Ni3Sn4 (C2/m): calculated and measured properties

### Formation energy
| source | value | notes |
|---|---|---|
| vdW-DF2 | -0.032 eV/atom | calculated |
| DFT (r2SCAN) | -0.173 eV/atom | calculated |
| B3LYP | -0.103 eV/atom | calculated |
| hybrid DFT (HSE06) | -0.256 eV/atom | calculated |
| PBE0 | -0.255 eV/atom | calculated |
| DFT (PBEsol) | -0.291 eV/atom | calculated |
| optB88-vdW | -0.204 eV/atom | calculated |
| r2SCAN, corrected for spin-orbit coupling | -0.17 eV/atom | calculated |
| rev-vdW-DF2 | -0.243 eV/atom | calculated |
| RPBE | -0.18 eV/atom | calculated |
| vdW-DF-cx | -0.258 eV/atom | calculated |
| DFT (LDA) | -0.307 eV/atom | calculated |
| OFR2 | -0.221 eV/atom | calculated |
| r2SCAN+D4 | -0.199 eV/atom | calculated |
| lab | -168 kJ/mol, or -0.249 eV per atom | formation enthalpy |

### Heat capacity at 300 K
| source | value | notes |
|---|---|---|
| DFT (r2SCAN) | 173.6 J/(K mol Ni3Sn4) | calculated |
| lab | 177 J/(mol K) | heat capacity, 298 K |
| lab | 177 J/(mol K) | heat capacity, polycrystal, 295 K, differential scanning calorimetry |

### Lattice thermal conductivity at 300 K
| source | value | notes |
|---|---|---|
| DFT (r2SCAN) | 3.9 W/(m K) | calculated |
| lab | 0.196 W/(cm K), or 19.6 W/(m K) | thermal conductivity, monoclinic |
| lab | 20 W/(m K) | thermal conductivity, 296 K |

### Volume
| source | value | notes |
|---|---|---|
| DFT (PBEsol) | 17.47 Å³/atom | calculated |
| PBE0 | 17.52 Å³/atom | calculated |
| hybrid DFT (HSE06) | 17.58 Å³/atom | calculated |
| PET-OMat-S (machine-learned potential) | 18.2 Å³/atom | calculated |
| DFT (PBE) | 18.35 Å³/atom | calculated |
| HSEsol | 17.03 Å³/atom | calculated |
| r2SCANh | 17.5 Å³/atom | calculated |
| vdW-DF-cx | 17.6 Å³/atom | calculated |
| r2SCAN+SOC | 17.69 Å³/atom | calculated |
| DFT (r2SCAN) | 17.74 Å³/atom | calculated |
| DFT (LDA) | 17.01 Å³/atom | calculated |
| GAM | 18.32 Å³/atom | calculated |
| BEEF-vdW | 18.72 Å³/atom | calculated |
| rev-vdW-DF2 | 18.02 Å³/atom | calculated |
| lab | 17.86 Å³/atom | diffraction |

### Resistivity at 300 K
| source | value | notes |
|---|---|---|
| PBEsol + SOC | 13 μΩ cm | calculated |
| DFT (r2SCAN) | 13 μΩ cm | calculated |
| lab | 28.5 μΩ cm | 293 K |

### Band gap
| source | value | notes |
|---|---|---|
| N12 | 0.00 eV | calculated |
| DFT (r2SCAN) | 0.00 eV | calculated |
| AM05+SOC | 0.00 eV | calculated |
| r2SCAN-L | 0.00 eV | calculated |
| BEEF-vdW | 0.00 eV | calculated |
| DFT (LDA) | 0.00 eV | calculated |
| HSEsol | 0.00 eV | calculated |
| PBEsol+DMFT | 0.00 eV | calculated |
| BLYP | 0.00 eV | calculated |
| SG4 | 0.00 eV | calculated |
| DFT (PBE) | 0.00 eV | calculated |
| hybrid DFT (HSE06) | 0.00 eV | calculated |
| DFT (PBEsol) | 0.00 eV | calculated |
| PW91 | 0.00 eV | calculated |
| lab | 0 eV | metallic, no gap |